First-principles data

ordered In<sub>0.5</sub>Al<sub>0.5</sub>P (space group P3m1), (0001) plane strained biaxially by -0.8%; GGA-PBEsol; polycrystalline P-wave velocity: 5.855 km/s; transverse wave speed c<sub>T</sub> in a polycrystalline solid: 3.143 km/s; Debye temperature (elastic): 369.9 K
TaTcTe<sub>4</sub> (space group Pmmn); r2SCAN+rVV10; ΔH<sub>f</sub>: -0.37 eV per atom
MnCl<sub>2</sub> (manganese(II) chloride) (space group P4<sub>2</sub>/mnm), transition: Néel; r2SCAN linear response; Weiss constant θ from linear-response J<sub>ij</sub>: -174 K; magnon velocity v<sub>m</sub> calculated by the linear-response method: 8.2 km/s [observed: MnCl2 (phase not stated): Curie-Weiss temperature -3.3 K (perpendicular component)]
4H-Ag (space group P63/mmc), at 7.5 GPa; MACE-MPA-0 (machine-learned potential); atomic volume: 16.8 Å^3/atom [observed: Ag (P63/mmc) at ambient pressure: volume 18.04 Å³/atom (diffraction)]
KLi(OH)2·H2O (space group Cc); HSE06 hybrid DFT; calculated E<sub>g</sub>: 6.23 eV
ordered Mg<sub>0.25</sub>Zn<sub>0.75</sub>O (space group P-43m); GGA-PBEsol; C<sub>44</sub>: 66.12 GPa; Poisson's ratio (Hill): 0.368; polycrystalline P-wave velocity: 6.211 km/s; transverse wave speed c<sub>T</sub> in a polycrystalline solid: 2.838 km/s; Debye temperature (elastic): 418.3 K
Na2AgBi (space group Cmcm); r2SCAN+rVV10; mass per unit volume: 5.62 g/cc; cohesive energy: 2.33 eV per atom
MgZnSSe (space group P3m1), (0001) plane strained biaxially by -1%; DFT-LDA; calculated E<sub>g</sub>: 1.64 eV